Computed values

- DyInPb₂ [No. 123]: r²SCAN heat of formation -0.41 eV atom⁻¹
- VMnBe₄ [No. 216], NSP calculation: r²SCAN heat of formation -0.27 eV atom⁻¹
- AgBiO2 [P21/m]: r²SCAN heat of formation -0.84 eV atom⁻¹
- Sc₂InYN₄ [No. 166]: PET-OMAD-S (machine-learned potential) heat of formation -1.44 eV atom⁻¹
- GeH2Cl2 [Cmc21]: r²SCAN+D4 heat of formation -0.55 eV atom⁻¹
- LiErS₂ [No. 166]: rev-vdW-DF2 heat of formation -1.94 eV atom⁻¹
- La₄Pb₃ [No. 220]: r²SCAN+rVV10 heat of formation -0.84 eV atom⁻¹ [experiment: formation enthalpy -489.1 kJ/mol (300 K, direct isoperibol calorimetry)]
- ScYAl₂O₆ [No. 155]: RPBE (remark: doubtful: it includes the strain energy of another functional's geometry) heat of formation -2.98 eV atom⁻¹
- palladium difluoride [No. 61]: HSE06 heat of formation -1.35 eV atom⁻¹ [experiment: PdF2 (phase not stated): formation enthalpy -112 kcal/mol (298 K)]
- LiFe2Al3 [Pmmm]: r²SCAN heat of formation -0.18 eV atom⁻¹
- Dy₂CoTcO₆ [No. 11]: r²SCAN heat of formation -2.72 eV atom⁻¹
- SrGa₂Sb₂O₇ [No. 155]: r²SCAN heat of formation -2.01 eV atom⁻¹